DFT results

compound  space group  system  expt.  method  remark  result
Y3Ti3Rh9Si2  P-62m  -  -  r2SCAN  -  4d-projected electron count per Y site in the occupied bands 2.1; band center ε_4d − E_F of occupied Y states -2.89 eV; 3d-projected electron count per Ti site in the occupied bands 2.7; band center ε_3d − E_F of occupied Ti states -2.62 eV; 4d-projected electron count per Rh site in the occupied bands 8.4; band center ε_4d − E_F of occupied Rh states -3.09 eV
cubic boron arsenide  -  -  -  r2SCAN  -  temperature coefficient of the conduction band edge at 300 K (fixed lattice) -0.10 meV/K; zero-point renormalization of the conduction band minimum at fixed lattice parameters -51 meV; CBM renormalization at 300 K without thermal expansion -67 meV
In5GaP2Bi4  C2  using the In5GaAs2Bi4 cell parameters  -  PBEsol  -  minimum optical phonon frequency ω_min at the Γ point (imaginary modes negative) 26.99 1/cm
AlTe2Br4  I4/mmm  -  -  r2SCAN+rVV10  -  net magnetization 0.00 μB per atom
NaAgMnTe2  P3m1  -  -  r2SCAN+rVV10  -  net magnetization 0.00 μB per atom
ZrPt2Zn2  I4/mmm  -  -  r2SCAN  -  resistivity–mean free path product along the worst axis 21.6 ×10⁻¹⁶ Ω m²
YMo6Se4S4  P1  -  -  r2SCAN  -  elastic stiffness constant C11 157 GPa; elastic stiffness constant C12 44.3 GPa; elastic stiffness constant C13 51.1 GPa; elastic stiffness constant C22 147 GPa; elastic stiffness constant C23 51.2 GPa; elastic stiffness constant C33 146 GPa
MgGeO2(OH)2  Pm  -  -  HSE06+D3  -  calculated direct gap E_g^dir 5.58 eV
InTi4O4  C2/m  -  -  r2SCAN  -  ΔE_f -2.45 eV per atom
Mg3ZnS3Te  R3m  -  -  PBEsol  -  static k value 8.0
gallium(III) oxide (Ga2O3)  R3m  -  Ga2O3 (C2/m): volume = 10.44 Å³/atom (273 K, diffraction)  SCAN  -  cell volume per atom 10.2 Å³/atom
21R-silicon carbide  -  under +2.25% shear between [1-100] and [11-20]  -  Tersoff (force field)  -  strain energy 2.959 meV per atom; σ_shear 4.066 GPa
(112) Pd3AgBi surface  P21/m  -  -  r2SCAN+rVV10  -  surface energy per unit area 1.29 J m⁻²
Sr2YGaS5  Cmc21  -  -  r2SCAN  -  elastic stiffness constant C44 23.5 GPa; elastic stiffness constant C55 39.0 GPa; elastic stiffness constant C66 32.3 GPa
Ba2MgGa7  P-4m2  -  -  r2SCAN  -  DOS(E_F) 0.27 per eV per atom
α-AgI3O8  -  Cd-on-Ag substitution, 2b site (0.5, 0, 0.03), in equilibrium with the compound's decomposition products  -  r2SCAN with HSE06 band edges  further charges may be stable  formation energy at the VBM for charge state +1 -0.72 eV
TaNb2W2Mo4  C2/m  -  -  r2SCAN  -  elastic stiffness constant C46 0.5 GPa
Pb2OsO6  P21/c  -  -  r2SCAN  -  EFG V_zz (Pb) 17.6 ×10²¹ V/m²
pyrite-type manganese diselenide  -  -  -  r2SCAN0  -  calculated band gap 2.76 eV
K2HgGeSe4  I-42m  -  -  r2SCAN+rVV10  -  electron effective mass in the ab plane 0.47 m₀; m_e* along c 0.40 m₀
β-PbO  Pbcm  Co on Pb's site  -  HSE06  -  E(1+/2+) - E_VBM 0.18 eV; E_CBM - E(1+/2+) 2.77 eV; E(0/1+) - E_VBM 1.24 eV; E_CBM - E(0/1+) 1.72 eV
CaRu2O6  Pnma  -  -  r2SCAN shifted to the HSE06 gap  -  calculated excess of the optical onset over the energy gap 0.05 eV; optical absorption edge at 10 μm⁻¹ (direct transitions only) 1.91 eV; linear absorption coefficient (direct transitions, 589 nm) 25 per μm; ideal solar conversion efficiency of a 0.5 micron thick PV cell without phonon-assisted absorption 31.2 %
Co5Ge3  Cmcm  -  -  r2SCAN  -  net magnetization 0.00 μB per atom
Ni2SnO4  Fd-3m  -  -  r2SCAN  not the ground state  direction-averaged hole mass m_h (harmonic mean) 2.046 m₀; maximum phonon frequency at Γ (simulation cell) 678.1 1/cm; maximum local spin moment 1.673 μB